{"formula": "RuO2", "sg": "P42/mnm", "case": "(110) surface, 12.6 Å film", "xc": "DFT (PBEsol)", "electron work function [eV]": 5.40, "measured": "RuO2 (tetragonal, P42/mnm): work function = 5.2 eV"}
{"formula": "rhombohedral Al3Mg", "sg": "R-3m", "case": "(10-17)-oriented surface", "xc": "DFT (PBEsol)", "electron work function [eV]": 3.88}
{"formula": "Y2Au2In", "sg": "P4/mbm", "case": "(100) surface, ending in In over Au", "xc": "DFT (r2SCAN)", "electron work function [eV]": 4.27}
{"formula": "Fe5CoAl6", "sg": "P2/m", "case": "(010) surface, ending in 3 Al over Fe2Co", "xc": "DFT (r2SCAN)", "electron work function [eV]": 3.31}
{"formula": "orthorhombic CuGe4Hf2", "sg": "Cmcm", "case": "(150)-oriented surface", "xc": "DFT (r2SCAN)", "electron work function [eV]": 4.58}
{"formula": "orthorhombic Ni2Tc", "sg": "Immm", "case": "(001)-oriented surface, non-spin-polarized", "xc": "DFT (r2SCAN)", "electron work function [eV]": 5.10}
{"formula": "hexagonal BaTl2", "sg": "P63/mmc", "case": "(10-10)-oriented surface, Ba termination above Tl", "xc": "DFT (r2SCAN)", "electron work function [eV]": 2.08}
{"formula": "rhombohedral Ga4Mn3", "sg": "R-3m", "case": "(0001)-oriented surface, 6.5 Å slab", "xc": "DFT (r2SCAN)", "remark": "doubtful", "electron work function [eV]": 4.79}
{"formula": "orthorhombic Pt2Ta", "sg": "Cmcm", "case": "(110)-oriented surface, Pt termination above Ta", "xc": "DFT (r2SCAN)", "electron work function [eV]": 4.11}
{"formula": "monoclinic C4O3Ti8", "sg": "C2/m", "case": "(010)-oriented surface, Ti4C2O2 termination above Ti4C2O", "xc": "DFT (r2SCAN)", "electron work function [eV]": 3.28}
{"formula": "Sc4Te4Se", "sg": "C2/m", "case": "(110) surface, 7.5 Å film", "xc": "DFT (r2SCAN)", "electron work function [eV]": 3.81}
{"formula": "fcc lanthanum", "sg": "Fm-3m", "case": "(100)-oriented surface, La termination above La", "xc": "DFT (r2SCAN)", "electron work function [eV]": 2.71, "measured": "La (P63/mmc): work function = 3.5 eV (photoelectric measurement)"}
{"formula": "sudburyite (palladium antimonide)", "sg": "P63/mmc", "case": "(11-20)-oriented surface", "xc": "r²SCAN+rVV10", "electron work function [eV]": 4.80}
{"formula": "triclinic Ag2BaSSe3V", "sg": "P1", "case": "(1-11)-oriented surface, Se termination above Se and BaAg2V", "xc": "r²SCAN+rVV10", "electron work function [eV]": 5.12}
{"formula": "tetragonal Co4Ga", "sg": "I4/m", "case": "(101)-oriented surface, Co termination above Co", "xc": "DFT (r2SCAN)", "electron work function [eV]": 4.45}
{"formula": "Ti3AlO", "sg": "Cmcm", "case": "(010) surface, ending in Ti over 2 O", "xc": "DFT (r2SCAN)", "electron work function [eV]": 3.09}
{"formula": "Ni2ZnGe", "sg": "Fm-3m", "case": "(111) surface, ending in half a plane of Ni over Zn", "xc": "DFT (r2SCAN)", "electron work function [eV]": 4.55}
{"formula": "rhombohedral BaCu4Ge2", "sg": "R-3m", "case": "(0001)-oriented surface", "xc": "DFT (r2SCAN)", "electron work function [eV]": 1.99}
{"formula": "rhombohedral Fe3VZr2", "sg": "R-3m", "case": "(01-12)-oriented surface, Zr termination above 2 Fe", "xc": "DFT (r2SCAN)", "electron work function [eV]": 3.26}
{"formula": "Nb5Ge", "sg": "Cmmm", "case": "(010) surface, 13.5 Å film", "xc": "vdW-DF3-opt1", "electron work function [eV]": 4.98}
{"formula": "tetragonal Pd2ScSn2Ti", "sg": "P-4m2", "case": "(113)-oriented surface", "xc": "DFT (LDA)", "electron work function [eV]": 4.41}
{"formula": "monoclinic Ba4Co3O12Y", "sg": "C2/m", "case": "(110)-oriented surface, Ba termination above O", "xc": "DFT (r2SCAN)", "electron work function [eV]": 3.92}
{"formula": "monoclinic FeIr2O12Sr6", "sg": "C2/m", "case": "(110)-oriented surface, O termination above Sr, O, IrO, O, Sr, O, Sr, O and IrO", "xc": "DFT (r2SCAN)", "electron work function [eV]": 3.94}
{"formula": "Co4Ni3", "sg": "Immm", "case": "(001) surface, ending in Ni over Co, Ni, Co and Ni", "xc": "DFT (r2SCAN)", "electron work function [eV]": 4.41}
{"formula": "hexagonal Al6IrSi2", "sg": "P-62m", "case": "(10-10)-oriented surface, 5.8 Å slab", "xc": "hybrid DFT (HSE06)", "electron work function [eV]": 4.07}
{"formula": "rhombohedral BiSc3Te2", "sg": "R-3m", "case": "(01-12)-oriented surface", "xc": "DFT (r2SCAN)", "electron work function [eV]": 3.81}
{"formula": "Ni8GeSi7", "sg": "P-1", "case": "(01-1) surface, ending in Ni over Si, Si and Ni", "xc": "DFT (r2SCAN)", "electron work function [eV]": 4.67}
{"formula": "rhombohedral Au2PtSc4Zn", "sg": "R-3m", "case": "(11-20)-oriented surface, 11.7 Å slab", "xc": "hybrid DFT (HSE06)", "electron work function [eV]": 3.75}
{"formula": "tetragonal Mo2B (dimolybdenum boride)", "sg": "I4/m", "case": "(211)-oriented surface", "xc": "DFT (r2SCAN)", "electron work function [eV]": 4.68}
{"formula": "tetragonal Ga4Rh5Ti", "sg": "P4/mmm", "case": "(110)-oriented surface, 8.3 Å slab", "xc": "r²SCAN+D3(BJ)-ATM", "electron work function [eV]": 4.74}
{"formula": "tetragonal Dy2O2Pb", "sg": "I4/mmm", "case": "(101)-oriented surface", "xc": "DFT (r2SCAN)", "electron work function [eV]": 2.38}
{"formula": "Cr2N", "sg": "P21/c", "case": "(012) surface", "xc": "DFT (r2SCAN)", "electron work function [eV]": 4.49, "measured": "Cr2N (P-31m): work function = 3.45 eV (film, 298 K, ion-plasma coating on steel, glow-discharge cleaned, contact potential difference)"}